First-principles data

| Formula | Space group | Case | measured | Method | Remark | Result |
|---|---|---|---|---|---|---|
| TiTa2C3 (titanium tantalum carbide) | #71 | - | - | r²SCAN | - | unscreened Drude plasma energy 6.77 eV; minimum unscreened plasma energy over polarizations 6.33 eV; lowest plasmon energy ħω_pl 10.74 eV; Q_LSP (−ε′/ε″) at 633 nm 0.16; αs (opaque sample) 42 %; visible light transmission (VLT) through a 10 nm film 49 % |
| orthorhombic caesium lead bromide (101) | - | outermost layer Br, subsurface Cs, from the bulk band edges | CsPbBr3 (orthorhombic perovskite, Pnma): surface ionisation energy = 6.53 eV (film, UPS with fitted band onset) | HSE | - | surface ionization potential (IP) 6.56 eV |
| InGaSeS | P-3m1 | at 600 K | - | r²SCAN+rVV10 | - | median vg (heat carriers, highest-κ direction) 1.6 km/s; median lifetime of phonons carrying heat along the best-conducting direction 15 ps |
| intermetallic TiV8 | #139 | - | - | r²SCAN | - | average Ti Bader charge 0.81 e; average V Bader charge -0.10 e |
| intermetallic Y2Pt3CuGa4 | #115 | - | - | r²SCAN | - | unscreened Drude plasma energy 4.85 eV; minimum unscreened plasma energy over polarizations 2.90 eV; lowest plasmon energy ħω_pl 14.28 eV; Q_LSP (−ε′/ε″) at 633 nm 0.85; αs (opaque sample) 34 %; visible light transmission (VLT) through a 10 nm film 40 % |
| Dy2Fe17C3 (dysprosium iron carbide) | #166 | - | - | r²SCAN | - | ρ × λ (worst axis) 25.7 ×10⁻¹⁶ Ω m²; spin polarization of the current 51 % |
| alpha-trilithium hexafluorovanadate | - | - | - | r²SCAN+U | - | electric field gradient (EFG) Vzz at vanadium nuclei 8.45 ×10²¹ V/m²; asymmetry parameter of the electric field gradient at V 0.68; magnitude of the V quadrupole coupling constant 10.6 MHz; highest V NQR frequency 2.17 MHz |
| intermetallic PmCu (150) | #63 | - | - | r²SCAN | - | E_surf 1.06 J/m2 |
| Ag2HgSiSe4 | #121 | - | - | r²SCAN | - | electronic band gap at the r2SCAN level without SOC 0.34 eV |
| Si2C3H6 (10-14) | #167 | - | - | r²SCAN | - | E_surf 0.62 J/m2 |
| intermetallic Ta5Ga | #65 | - | - | r²SCAN | - | 5d-projected electron count per Ta site in the occupied bands 4.0; centroid of the occupied Ta 5d PDOS (EF = 0) -1.85 eV; 4s-projected electron count per Ga site in the occupied bands 1.1; centroid of the occupied Ga 4s PDOS (EF = 0) -7.22 eV; 4p-projected electron count per Ga site in the occupied bands 2.5; centroid of the occupied Ga 4p PDOS (EF = 0) -2.94 eV |
| CrSnRuO6 | P42nm | - | - | HSE | - | computed band gap 1.12 eV |
| ordered PdSe0.5S0.5 | #132 | - | - | r²SCAN+rVV10 | - | magnetization M 0.00 μ_B/atom |
| MnCo3P4 | Pm | - | - | r²SCAN | - | heat of formation -0.53 eV per atom |
| Cs3RbAu2As2 (cesium rubidium gold arsenide) | #6 | - | - | GGA-PBEsol | - | conduction-band effective mass 0.38 m_e |
| CuScS2 (copper scandium sulfide) | #156 | at 600 K | - | r²SCAN | - | a-axis lattice thermal conductivity of a single 100 nm grain 1.7 W m-1 K-1; grain-interior phonon thermal conductivity parallel to b at 100 nm grain size 1.7 W m-1 K-1; grain-interior phonon thermal conductivity parallel to c at 100 nm grain size 1.1 W m-1 K-1 |
| AgIn3As2S2 | P-4m2 | at 300 K | - | r²SCAN+rVV10 | - | a-axis lattice thermal conductivity of a single 100 nm grain 1.9 W m-1 K-1; grain-interior phonon thermal conductivity parallel to b at 100 nm grain size 1.9 W m-1 K-1; grain-interior phonon thermal conductivity parallel to c at 100 nm grain size 0.40 W m-1 K-1 |
| ZnInGaS4 | I-4 | on the lattice of ZnInGaSe4 | - | r²SCAN+D4 | - | ε(0) 9.5 |
| RbPaS3 (rubidium protactinium sulfide) | #221 | Rb self-interstitial (Rb_i) | - | r²SCAN+rVV10 with HSE06 band edges | further charges may be stable | ZPL (h⁺ capture at q = 0) 1.72 eV; reorganization energy for hole capture by the q = 0 defect 0.38 eV; average phonon energy for hole capture in charge state 0 49 meV; lower bound on the Huang–Rhys factor S for hole capture in charge state 0 7.7; classical activation energy for non-radiative capture of a hole by the defect with charge 0 1.21 eV; PL band maximum ħω_max for radiative capture of a VBM hole in charge state 0 1.35 eV |
| intermetallic Ta2Al | #141 | - | - | r²SCAN | metallic, and in good metals electrons carry most of the heat | K/μ 2.83; speed of longitudinal sound waves 4.58 km/s; speed of sound (transverse waves) 2.25 km/s; mean acoustic wave velocity 2.52 km/s; θ_Debye 291 K; minimum lattice thermal conductivity κ_min 0.76 W m-1 K-1 |
| intermetallic MgNiCuGa | #216 | - | - | r²SCAN | - | lightness (L*) 67; a* value 9; colour coordinate b* -20; metric chroma C*ab 22 |
| ordered AgTe0.5S1.5 | #9 | p-type carriers | - | r²SCAN with spin–orbit coupling | - | peak relaxation-time-normalized power factor at room temperature 10 ×10¹⁰ W/(m K² s); peak relaxation-time-normalized power factor at 600 K 21 ×10¹⁰ W/(m K² s); peak relaxation-time-normalized power factor at 900 K 29 ×10¹⁰ W/(m K² s) |
| MgGeP | #166 | - | - | r²SCAN | - | modulus of rigidity 34.3 GPa; Young's modulus of elasticity 86.5 GPa; Poisson's ratio σ 0.26; mass density 3.14 g cm⁻³; hydrostatic bulk modulus 60.4 GPa; universal anisotropy index A^U 0.76 |
| C14H15ClN2O2S | #2 | - | - | r²SCAN+rVV10 | - | first-neighbor distance r(C–Cl) 1.74 Å |
| intermetallic YNiAlGa | #36 | - | - | GGA-PBEsol | - | polycrystalline transverse sound velocity 3.083 km/s; Debye temperature ΘD from the average sound velocity 396.7 K |
| RbBe4As3 (rubidium beryllium arsenide) | #123 | - | - | BEEF-vdW | - | Debye temperature ΘD from the average sound velocity 351.6 K |
| intermetallic LaMg4Zn2 | #65 | - | - | r²SCAN | - | compression modulus 48 GPa |
| LiGeNO | #160 | - | - | GGA-PBEsol | - | direction-averaged n(0) 2.032; optical anisotropy Δn (ne − no) -0.269 |
| yttrium ultraphosphate | #15 | S at the O position (S_O), site 8f at 0.08 0.07 0.09, in the growth that favours it most | - | r²SCAN with HSE06 band edges | further charges may be stable | defect formation energy ΔHD,q (q = +2, EF = EV) -2.00 eV; defect formation energy ΔHD,q (q = +1, EF = EV) -0.78 eV; defect formation energy ΔHD,q (q = 0, EF = EV) 0.95 eV |
| intermetallic LaMgCuIn | #216 | - | - | r²SCAN | - | imaginary part of the interband dielectric function at 3 eV 14; imaginary part of the interband dielectric function at 5 eV 7.3 |
| LiGdCl4 (lithium gadolinium chloride) | #88 | at 300 K | - | r²SCAN | - | phonon frequency below which 50% of the heat is carried for a grain size of 100 nm 36 cm⁻¹; phonon frequency below which 90% of the heat is carried for a grain size of 100 nm 165 cm⁻¹ |
| Sc6RuAs2 (scandium ruthenium arsenide) | #189 | - | - | r²SCAN | - | ρ × λ (worst axis) 50.5 ×10⁻¹⁶ Ω m²; spin polarization of the current 40 % |